Simulation summary

According to r²SCAN, WPd4Pt in P2/m has a bulk modulus B_0 of 223 GPa.

At the SevenNet-0 (machine-learned potential) level, K4SeSO6 in P3m1 shows a bulk modulus B_0 of 25 GPa.

According to r²SCAN, TiVGaC in Pnma has a bulk modulus B_0 of 171 GPa.

At the PET-OMat-S (machine-learned potential) level, Os2O5 in C2/m shows a bulk modulus B_0 of 110 GPa.

At the EAM (force field) level, Pt3Cu5 in P4mm shows a bulk modulus B_0 of 157 GPa.

According to PET-MAD-S 1.6 (machine-learned potential), Ti3Nb3C2 in Pmm2 has a bulk modulus B_0 of 154 GPa.

According to revPBE, Mo has a bulk modulus B_0 of 254 GPa. Experiment gives it a bulk modulus of 261.2 GPa.

According to GGA-PBEsol, TiMo2Al2 in P4/mbm has a bulk modulus B_0 of 177 GPa.

At the PET-OMat-S (machine-learned potential) level, ScTi2InC in P4/mmm shows a bulk modulus B_0 of 125 GPa.

According to r2SCAN+rVV10, Hf2AsTe2 in R-3m has a bulk modulus B_0 of 43 GPa.

At the r²SCAN level, MgRuO4 in I41md shows a bulk modulus B_0 of 168 GPa.

According to MACE-MPA-0 (machine-learned potential), Pd3InSn2Sb6 in R-3 has a bulk modulus B_0 of 66 GPa.

According to r²SCAN, MoP2 in Cmc21 has a bulk modulus B_0 of 182 GPa. When it is measured, the bulk modulus is 238 GPa (equation-of-state fit to compression data).

According to r²SCAN, La3AlGe3 in Imm2 has a bulk modulus B_0 of 68 GPa.

At the r2SCAN+U level, Fe11Ti4O20 in C2/c shows a bulk modulus B_0 of 166 GPa.

According to GGA-PBEsol, Cu2AlBSe4 in I-4 has a bulk modulus B_0 of 86 GPa.

According to r²SCAN, TiRh3Zn2 in Cmmm has a bulk modulus B_0 of 204 GPa.

According to rVV10, Hf2SSe2Te in P3m1 has a bulk modulus B_0 of 34 GPa.

According to GGA-PBEsol, Nb5Cu in P4/mmm has a bulk modulus B_0 of 182 GPa.

At the r2SCAN+D3 level, hexagonal CdSe shows a bulk modulus B_0 of 54 GPa. In the lab, it shows a bulk modulus of 54 GPa (polycrystal, 298 K).

According to r²SCAN, Ag2NiCr2Se6 in C2/m has a bulk modulus B_0 of 58 GPa.

According to GGA-PBEsol, Ba2H2O2BrCl in P3m1 (1/1 SL) has a bulk modulus B_0 of 32 GPa.

According to r²SCAN, La3Mg3Pd2Au in P-62m has a bulk modulus B_0 of 63 GPa.

At the r2SCAN+U level, RbMnGaF6 in P312 shows a bulk modulus B_0 of 36 GPa.